GGA-PBEsol predicts that Ag2PdMg4 (R-3m, No. 166) has a volume per atom of 18.8 Å3/atom.
GGA-PBEsol gives ZrSc2MgO6 (R3, No. 146) a volume per atom of 11.6 Å3/atom.
r2SCAN+rVV10+SOC predicts that GeBi2S2Te2 (Imm2, No. 44) (P = 6 GPa) has a volume per atom of 26.5 Å3/atom.
Experimentally, SnCu3 (Cmcm) has a volume of 14.28 Å³/atom (293 K, diffraction). OFR2 gives SnCu3 (P63/mmc, No. 194) a volume per atom of 13.9 Å3/atom.
r²SCAN gives Rh4Er3Ge13 (Pm-3n, No. 223) a volume per atom of 17.8 Å3/atom.
EAM (force field) gives Mo2Ti3 (R-3m, No. 166) a volume per atom of 16.8 Å3/atom.
EAM (force field) predicts that AuCu2Mg (I-4m2) has a volume per atom of 15.7 Å3/atom.
HSE03 gives MgTi5 (P-6m2) (at 15 GPa) a volume per atom of 15.9 Å3/atom.
GGA-PBEsol gives Bi4Cu3La3 (I-43d, No. 220) (-1% strain applied along the [110] axis) a volume per atom of 24.5 Å3/atom.
HSE gives AgNa2RbO2 (Pnnm, No. 58) a volume per atom of 19.2 Å3/atom.
r²SCAN gives NbTiLiO5 (I4/m, No. 87) a volume per atom of 12.3 Å3/atom.
r²SCAN predicts that Zn4Sn3O10 (Pmn21) has a volume per atom of 11.9 Å3/atom.
r2SCAN+rVV10 gives Sr3IBr5 (Cmmm, No. 65) a volume per atom of 39.9 Å3/atom.
r2SCAN+U+rVV10 predicts that VTlRbI6 (P312, No. 149) has a volume per atom of 43.1 Å3/atom.
r²SCAN predicts that Cu3BiK2F12 (R-3m, No. 166) has a volume per atom of 14.2 Å3/atom.
r²SCAN gives TaNi (P4/nmm) a volume per atom of 14.3 Å3/atom.
r²SCAN predicts that Co4TiY (F-43m, No. 216) has a volume per atom of 14.0 Å3/atom.
vdW-DF-cx gives CuAl3P2Te2 (P-4m2) a volume per atom of 24.2 Å3/atom.
r2SCAN+U predicts that a random alloy of CaV0.125Zr0.875O3 (Pnma) has a volume per atom of 12.6 Å3/atom.
When AlCuS2 (I-42d) is measured, the volume is 18.57 Å³/atom (diffraction). SCAN+rVV10 predicts that CuAu-ordered AlCuS2 has a volume per atom of 18.0 Å3/atom.
GGA-PBEsol predicts that CoPd2K2S4 (Fmmm, No. 69) (in the ferromagnetic phase) has a volume per atom of 22.1 Å3/atom.
r²SCAN predicts that ZnTa3 (Pm-3n, No. 223) has a volume per atom of 17.0 Å3/atom.
r²SCAN predicts that Bi2Ba4S (I4/mmm, No. 139) (P = 1.5 GPa) has a volume per atom of 42.9 Å3/atom.
SevenNet-0 (machine-learned potential) gives Mo2WSi6 (Fmmm, No. 69) a volume per atom of 13.7 Å3/atom.